{"formula": "ZnAs2", "sg": "No. 14", "case": "tellurium on the arsenic site (TeAs), crystallographic site 4e, x/a = 0.39, y/b = 0.58, z/c = 0.72", "xc": "r²SCAN with HSE06 band edges", "(+1/0) donor level above the valence band [eV]": 0.56, "(+1/0) donor level below the conduction band [eV]": 0.35, "(0/-1) acceptor level above the valence band [eV]": 0.78, "(0/-1) acceptor level below the conduction band [eV]": 0.13}
{"formula": "Bi2S3", "sg": "No. 12", "case": "electrons", "xc": "HSE06 + SOC", "thermopower at 600 K for a doping level of 1e+18 cm⁻³ [μV K⁻¹]": -430, "thermopower at 600 K for a doping level of 1e+19 cm⁻³ [μV K⁻¹]": -245, "thermopower at 600 K for a doping level of 1e+20 cm⁻³ [μV K⁻¹]": -97}
{"formula": "Ti3V2Sb(PO4)6", "sg": "R3", "xc": "r²SCAN+U", "E_f [eV atom⁻¹]": -2.60}
{"formula": "MnAlO3", "sg": "P-1", "case": "at 300 K", "xc": "r²SCAN+U", "lattice thermal conductivity [W/mK]": 18, "phonon thermal conductivity of the isotopically pure crystal [W/mK]": 18, "lattice contribution to the thermal conductivity with 100 nm grains [W/mK]": 11, "phonon thermal diffusivity D_ph [mm²/s]": 6.0, "C_V [MJ/(m³ K)]": 3.07, "anharmonic phonon linewidth as a percentage of phonon frequency (weighted by heat capacity)": 1.1}
{"formula": "Mg3Mn2O7", "sg": "No. 36", "xc": "r²SCAN+U", "remark": "without scattering by spins", "lattice thermal conductivity along the a axis at 300 K from the Boltzmann transport equation with r2SCAN+U [W/mK]": 6.09, "b-axis κ_L at 300 K from the phonon BTE with r2SCAN+U [W/mK]": 5.97, "κ_L along c at 300 K (r2SCAN+U, phonon BTE) [W/mK]": 6.96, "largest eigenvalue of κ_lat (r2SCAN+U, phonon BTE, T = 300 K) [W/mK]": 6.96, "average κ_L at 300 K without isotope scattering (r2SCAN+U, phonon BTE) [W/mK]": 6.37}
{"formula": "CuGa2Se3S", "sg": "No. 1", "xc": "r2SCAN", "absolute value of eQV_zz/h at the sulfur nucleus [MHz]": 15.9, "highest NQR transition frequency for S [MHz]": 8.46}
{"formula": "Rh5IrPd2", "sg": "No. 139", "xc": "r2SCAN", "C11 [GPa]": 404, "C12 [GPa]": 193, "C13 [GPa]": 193, "C33 [GPa]": 368, "C44 [GPa]": 147, "C66 [GPa]": 163}
{"formula": "ZrMo2N4", "sg": "No. 36", "xc": "r2SCAN", "V/N [Å3/atom]": 11.3}
{"formula": "Sn3SbTe2", "sg": "No. 107", "xc": "r²SCAN+rVV10", "density of electronic states at ε_F [per eV per atom]": 0.33}
{"formula": "La4Ni2In3", "sg": "No. 10", "xc": "r2SCAN", "C44 [GPa]": 33.4, "C55 [GPa]": 13.9, "C66 [GPa]": 28.6, "C15 [GPa]": 7.2, "C25 [GPa]": 3.0, "C35 [GPa]": 1.3}
{"formula": "CsTe2O6", "sg": "No. 166", "xc": "r2SCAN", "maximum zone-center phonon frequency without the nonanalytic correction [1/cm]": 744, "total IR intensity per unit volume between 770 and 1250 cm⁻¹ [km/mol per Å³]": 0.00}
{"formula": "pyrochlore Y2Ti2O7", "experiment": "volume = 11.70 Å³/atom (293 K, diffraction)", "xc": "r2SCAN", "V/N [Å3/atom]": 11.7}
{"formula": "IrZn6", "sg": "No. 225", "xc": "r2SCAN", "average Bader volume per Ir atom [Å3]": 20.0, "average Bader volume per Zn atom [Å3]": 14.1}
{"formula": "CaLa2ZnN", "sg": "No. 123", "xc": "r²SCAN+rVV10", "V/N [Å3/atom]": 24.8}
{"formula": "GaSiO2", "sg": "No. 38", "xc": "r2SCAN", "ρ [g/cm³]": 3.29, "E_compound − E_competing phases [meV per atom]": 74, "cohesive energy [eV atom⁻¹]": 5.49, "D(E_F) [per eV per atom]": 0.10}
{"formula": "Ga2S3", "sg": "Cmc21", "case": "(100) surface", "xc": "r2SCAN", "surface energy per unit area [J m⁻²]": 0.40}